Calculated properties

We ran DFT-PBEsol on InYSn₂ [P4/mmm, no. 123] and found that its elastic constant C33 is 78.30 GPa, its elastic constant C44 is 30.57 GPa, its Poisson's ratio (Hill average) is 0.341, its longitudinal speed of sound in a polycrystal is 3.586 km/s, its transverse speed of sound in a polycrystal is 1.760 km/s and its elastic Debye temperature is 202.2 K. We ran DFT-r2SCAN on MnB₄ [P2₁/c, no. 14] and found that its elastic constant C33 is 538 GPa, its elastic constant C44 is 256 GPa and its elastic constant C66 is 243 GPa. We ran HSE06+D3 on beta-FeB [Pnma, no. 62] and found that its elastic constant C33 is 369 GPa, its elastic constant C44 is 148 GPa and its elastic constant C66 is 164 GPa. We ran HSEsol on cubic Y₂O₃ and found that its elastic constant C33 is 234 GPa, its elastic constant C44 is 78.8 GPa and its elastic constant C66 is 78.8 GPa. Experimentally, it has a C44 of 74.6 GPa (cubic). We ran DFT-PBEsol on MoGeO₂ [R-3m, no. 166] and found that its elastic constant C33 is 408.7 GPa, its elastic constant C44 is 48.25 GPa, its Poisson's ratio (Hill average) is 0.278, its longitudinal speed of sound in a polycrystal is 6.154 km/s, its transverse speed of sound in a polycrystal is 3.410 km/s and its elastic Debye temperature is 498.4 K. When ordered Hf₀.₇₅Zr₀.₂₅Cl₂ [R3m, no. 160] is calculated with BEEF-vdW, the elastic constant C33 is 30.60 GPa, the elastic constant C44 is 4.41 GPa, the highest zone-centre vibration of the computed cell is 315.6 cm⁻¹, the energy of mixing from ZrCl2 and HfCl2 in the R3m structure is -0.144 meV/atom and the Poisson's ratio (Hill average) is 0.258. When Na [Im-3m] is calculated with SCAN, the elastic constant C33 is 8.2 GPa. When delafossite CuGaO2 [R-3m] is calculated with DFT-r2SCAN, the elastic constant C33 is 509.5 GPa, the elastic constant C44 is 31.17 GPa, the Poisson's ratio (Hill average) is 0.334, the longitudinal speed of sound in a polycrystal is 6.465 km/s, the transverse speed of sound in a polycrystal is 3.231 km/s and the elastic Debye temperature is 485.6 K. We ran r2SCAN+rVV10 on ReSn2S2Se4 [P3m1] and found that its elastic constant C33 is 31.65 GPa, its elastic constant C44 is 9.34 GPa and its Poisson's ratio (Hill average) is 0.241. We ran DFT-PBEsol on Ca₂RuNiGe₂ [P-4m2, no. 115] and found that its elastic constant C33 is 66.59 GPa, its elastic constant C44 is 39.77 GPa, its Drude plasma energy (mean over directions) is 3.441 eV, its Drude plasma energy (in the basal plane) is 3.390 eV, its Drude plasma energy (along c) is 3.540 eV and its resistivity times mean free path, ρλ (mean over directions) is 16.50 10⁻¹⁶ Ω m². When chalcopyrite CdSnAs₂ is calculated with HSE06+D3, the elastic constant C33 is 83.5 GPa, the elastic constant C44 is 37.7 GPa and the elastic constant C66 is 36.6 GPa. We ran DFT-r2SCAN on Te [P3₁21, no. 152] (at a pressure of 1.5 GPa) and found that its elastic constant C33 is 80.55 GPa, its elastic constant C44 is 37.57 GPa, its Poisson's ratio (Hill average) is 0.242, its longitudinal speed of sound in a polycrystal is 2.939 km/s, its transverse speed of sound in a polycrystal is 1.713 km/s and its elastic Debye temperature is 175.7 K. Experimentally, Te (P3121) at ambient pressure has a Debye temperature of 153 K (low-temperature value). Experimentally, Te (P3221) at ambient pressure has a transverse speed of sound of 1.41 km/s (polycrystal, 98% dense, ultrasonic pulse-echo). Experimentally, Te (hexagonal, P3121) at ambient pressure has a Poisson's ratio of 0.33 and a longitudinal speed of sound of 2610 m/s (293 K). Experimentally, Te (trigonal, P3121) at ambient pressure has a C33 of 71.7 GPa (single crystal, 298 K) and a C44 of 31.4 GPa (single crystal). When Zr2InC MAX phase [P63/mmc] is calculated with r2SCAN+rVV10, the elastic constant C33 is 239 GPa, the elastic constant C44 is 81.4 GPa and the elastic constant C66 is 101 GPa. When γ-TiAl [P4/mmm] is calculated with RPBE, the elastic constant C33 is 164 GPa, the elastic constant C44 is 107 GPa and the elastic constant C66 is 41.7 GPa. We ran DFT-PBEsol on ScAg₂Zn₃ [P6/mmm, no. 191] and found that its elastic constant C33 is 211.4 GPa, its elastic constant C44 is 40.62 GPa, its Drude plasma energy (mean over directions) is 4.693 eV, its Drude plasma energy (in the basal plane) is 4.038 eV, its Drude plasma energy (along c) is 5.784 eV and its resistivity times mean free path, ρλ (mean over directions) is 13.95 10⁻¹⁶ Ω m². We ran DFT-PBEsol on CsSnPBr₆ [P312, no. 149] and found that its elastic constant C33 is 12.22 GPa, its elastic constant C44 is 4.92 GPa, its Poisson's ratio (Hill average) is 0.411, its longitudinal speed of sound in a polycrystal is 2.072 km/s, its transverse speed of sound in a polycrystal is 0.806 km/s and its elastic Debye temperature is 80.10 K. When SrLaIr [P3m1, no. 156] is calculated with DFT-HSE06, the elastic constant C33 is 28.24 GPa, the elastic constant C44 is 5.45 GPa, the Poisson's ratio (Hill average) is 0.324, the longitudinal speed of sound in a polycrystal is 2.444 km/s, the transverse speed of sound in a polycrystal is 1.248 km/s and the elastic Debye temperature is 125.7 K. We ran DFT-PBEsol on YCuGe [P63mc] and found that its elastic constant C33 is 93.67 GPa, its elastic constant C44 is 76.12 GPa, its Poisson's ratio (Hill average) is 0.241, its longitudinal speed of sound in a polycrystal is 5.064 km/s, its transverse speed of sound in a polycrystal is 2.958 km/s and its elastic Debye temperature is 370.5 K.